Calculated properties

Crystal, Symmetry, System, Functional, Calculated band gap [eV], experiment
Nb-V-Ir compound NbVIr6, Fm-3m, -, PBEsol, 0.0, -
ZnSiN2, P3m1, +2% biaxial strain in the (10-10) plane, HSE06, 1.8, -
LiInSe2, P-3m1, -, HSE06, 2.0, "LiInSe2 (Pna21): band gap = 2.83 eV (300 K, UV-vis-NIR transmission)"
calcium magnesium osmium hydride (CaMg2OsH8), P-3m1, -, r2SCAN, 3.4, -